Simulation summary

## V5C2 (space group C2/c)
r²SCAN results
rigidity modulus: 127 GPa
modulus of elasticity in tension: 329 GPa
Poisson ratio: 0.29
volumetric mass density: 6.25 g cm⁻³
K: 264 GPa
universal anisotropy index A^U: 0.24

## monoclinic Al4Cu2Zr3 (space group C2/m, #12)
r²SCAN results
rigidity modulus: 81.2 GPa
modulus of elasticity in tension: 199 GPa
Poisson ratio: 0.23
volumetric mass density: 5.46 g cm⁻³
K: 121 GPa
universal anisotropy index A^U: 0.45

## cubic CoFeMnSb (space group F-43m, #216)
r²SCAN results
rigidity modulus: 96.8 GPa
modulus of elasticity in tension: 247 GPa
Poisson ratio: 0.28
volumetric mass density: 9.26 g cm⁻³
K: 184 GPa
universal anisotropy index A^U: 0.52

## rhombohedral Al7Ag2Sr3 (space group R-3m, #166)
r²SCAN results
rigidity modulus: 41.4 GPa
modulus of elasticity in tension: 101 GPa
Poisson ratio: 0.22
volumetric mass density: 4.23 g cm⁻³
K: 61.3 GPa
universal anisotropy index A^U: 0.04

## monoclinic NbZr2Y3N6 (space group C2/m, #12)
r²SCAN results
rigidity modulus: 153 GPa
modulus of elasticity in tension: 373 GPa
Poisson ratio: 0.22
volumetric mass density: 6.73 g cm⁻³
K: 221 GPa
universal anisotropy index A^U: 0.08

## trigonal MoW3Te2Se2S4 (space group P3m1, #156)
r²SCAN+rVV10 results
rigidity modulus: 37.1 GPa
modulus of elasticity in tension: 90.6 GPa
Poisson ratio: 0.22
volumetric mass density: 8.05 g cm⁻³
K: 40.7 GPa
universal anisotropy index A^U: 4.3

## monoclinic WCa2O5 (space group P2_1/c, #14)
r²SCAN results
rigidity modulus: 62.7 GPa
modulus of elasticity in tension: 161 GPa
Poisson ratio: 0.28
volumetric mass density: 5.56 g cm⁻³
K: 122 GPa
universal anisotropy index A^U: 0.65

## olivine-type SnMg2Se4
r²SCAN+rVV10 results
rigidity modulus: 23.9 GPa
modulus of elasticity in tension: 61.5 GPa
Poisson ratio: 0.29
volumetric mass density: 4.59 g cm⁻³
K: 47.5 GPa
universal anisotropy index A^U: 0.36

## hexagonal GaNb4C3 (space group P6_3/mmc, #194)
r²SCAN results
rigidity modulus: 150 GPa
modulus of elasticity in tension: 370 GPa
Poisson ratio: 0.23
volumetric mass density: 7.69 g cm⁻³
K: 231 GPa
universal anisotropy index A^U: 0.09

## monoclinic Zr2OS3 (space group C2/m, #12)
r²SCAN results
rigidity modulus: 34.9 GPa
modulus of elasticity in tension: 87.8 GPa
Poisson ratio: 0.26
volumetric mass density: 4.30 g cm⁻³
K: 59.2 GPa
universal anisotropy index A^U: 2.0

## Ba2Mg3Ge4 (space group C2/m)
r²SCAN results
rigidity modulus: 34.9 GPa
modulus of elasticity in tension: 83.9 GPa
Poisson ratio: 0.20
volumetric mass density: 4.64 g cm⁻³
K: 46.6 GPa
universal anisotropy index A^U: 0.27

## orthorhombic iron diselenide
r²SCAN results
rigidity modulus: 102 GPa
modulus of elasticity in tension: 240 GPa
Poisson ratio: 0.18
volumetric mass density: 7.19 g cm⁻³
K: 125 GPa
universal anisotropy index A^U: 0.20
observed: density 7.139 g/cm³ (ferroselite, calculated from measured cell, X-ray), bulk modulus 121.6 GPa (marcasite-type orthorhombic, single crystal, 300 K, single-crystal X-ray microdiffraction in diamond anvil cell)

## monoclinic TiTaVCo3Ge2Bi (space group Cm, #8)
r²SCAN results
rigidity modulus: 88 GPa
modulus of elasticity in tension: 225 GPa

## Sr2LaBiO6 (space group R-3)
r²SCAN results
rigidity modulus: 49.3 GPa
modulus of elasticity in tension: 129 GPa
Poisson ratio: 0.30
volumetric mass density: 6.36 g cm⁻³
K: 107 GPa
universal anisotropy index A^U: 0.54

## AlB2-type CrB2 (space group P6/mmm)
r²SCAN results
rigidity modulus: 198 GPa
modulus of elasticity in tension: 460 GPa
observed: shear modulus 175 GPa (single crystal, 300 K, rectangular parallelepiped resonance), Young's modulus 540 GPa

## cubic Ni6Y12Si (space group Im-3, #204)
r²SCAN results
rigidity modulus: 24.8 GPa
modulus of elasticity in tension: 65.6 GPa
Poisson ratio: 0.32
volumetric mass density: 5.34 g cm⁻³
K: 60.7 GPa
universal anisotropy index A^U: 0.02